DFT results

With r2SCAN+rVV10, we obtain for Cs4ZnP2 (R-3m) a volume per atom of 41.8 Å³/atom.

Calculations on zinc-blende BeSe (F-43m) with PET-OMAD-S (machine-learned potential) (remark: without LO-TO splitting) yield a maximum zone-center phonon frequency (no LO-TO splitting) of 507 1/cm. In the lab, BeSe (F-43m) shows a highest zone-centre phonon of 501 cm⁻¹ (film, Raman scattering).

With HSE06 hybrid DFT, we obtain for ordered BiI2.5Cl0.5 (Cm, no. 8) a theoretical band gap Eg of 3.01 eV.

With Stillinger-Weber (force field), we obtain for ordered ZnS0.5Se0.5 (P3m1, no. 156) ((0001) biaxial strain, ε = +0.8%) a frequency of the lowest Γ-point optical mode (negative values denote imaginary frequencies) of 97.97 1/cm.

Calculations on NaHgF2 (R-3m, no. 166) with DFT (PBEsol) yield a single-crystal elastic constant C44 of -1.70 GPa.

With PBE+D3(BJ), we obtain for Na12Au2CuAgO8 (Amm2, no. 38) ((001) biaxial strain, ε = -3%) a theoretical band gap Eg of 1.56 eV.

With DFT (PBE), we obtain for Cr2Ni3Ga2B2 (Cmmm, no. 65) a magnetic moment per atom of 0.00 Bohr magnetons per atom.

Calculations on CoNi3Mn4O12 (C2/m, no. 12) with PBE+U yield a largest local magnetic moment (spin contribution) of 3.120 μB.